Calculated properties

PBE0 predicts that C15 GdFe2 in Fd-3m has a formation energy of 0.09 eV/atom. Experiment gives it a formation enthalpy of -35 kJ/mol (at 298 K, by solution calorimetry).
DFT (r2SCAN) predicts that HfSiTa in I4/mmm, no. 139 has a formation energy of -0.70 eV/atom.
DFT (r2SCAN) predicts that MgScZr4 in P21/m, no. 11 has a formation energy of 0.08 eV/atom.
DFT (r2SCAN) gives potassium yttrium sulfate in P-3, no. 147 a formation energy of -2.25 eV/atom.
DFT (r2SCAN) gives Au2BeSe4Si in I-4, no. 82 a formation energy of -0.31 eV/atom.
DFT-LDA gives ClN3Sr in P21/m, no. 11 (remark: doubtful: it includes the strain energy of another functional's geometry) a formation energy of -1.18 eV/atom.
DFT (r2SCAN) gives MoPt9Sc2 in P4/mmm, no. 123 a formation energy of -0.82 eV/atom.
AM05 gives AuBaSn in P-6m2, no. 187 (remark: doubtful: it includes the strain energy of another functional's geometry) a formation energy of -0.67 eV/atom.
optB86b-vdW gives AuHf2 in I4/mmm, no. 139 a formation energy of -0.46 eV/atom.
DFT (r2SCAN) predicts that Pt5RaSi12 in C2/m, no. 12 has a formation energy of -0.48 eV/atom.
DFT (r2SCAN) gives Cu2HfO5 in C2/m, no. 12 a formation energy of -1.54 eV/atom.
r2SCAN+U gives Br6Ce2Cs in P-31m, no. 162 a formation energy of -2.15 eV/atom.
r2SCAN+rVV10 gives hafnium molybdate in P-3m1, no. 164 a formation energy of -2.55 eV/atom.
r2SCAN+U+rVV10 gives NiPt2F11 in Ibam a formation energy of -1.45 eV/atom.
SevenNet-0 (machine-learned potential) predicts that Ca2Pb4Te3Se3 in Pmmn (2 + 2 superlattice) has a formation energy of -0.92 eV/atom.
OFR2 gives Au2HfAl in Fm-3m a formation energy of -0.51 eV/atom.
rev-vdW-DF2 predicts that CaPbZn2O2S2 in P3m1 has a formation energy of -1.55 eV/atom.
DFT (r2SCAN) gives BaP2Sn2 in R-3m, no. 166 a formation energy of -0.59 eV/atom.
DFT (r2SCAN) predicts that Ag2LiSi in Fm-3m, no. 225 has a formation energy of -0.07 eV/atom.
MACE-MPA-0 (machine-learned potential) gives CaRb2Te4Th in P2/m, no. 10 a formation energy of -1.37 eV/atom.
RPA@r2SCAN gives scandium antimonide in P63/mmc, no. 194 (starting from the NiAs-type structure) a formation energy of -1.07 eV/atom. In experiments on ScSb (Fm-3m), the formation enthalpy is -224 kJ/mol (298 K, direct synthesis calorimetry).
r2SCAN+rVV10 gives Al2Ba2LaP4 in C2/m, no. 12 a formation energy of -1.19 eV/atom.
DFT (r2SCAN) predicts that FeNiPd4 in Cmmm, no. 65 has a formation energy of -0.14 eV/atom.
revTPSS gives GaNTi2 in P63/mmc, no. 194 a formation energy of -1.30 eV/atom.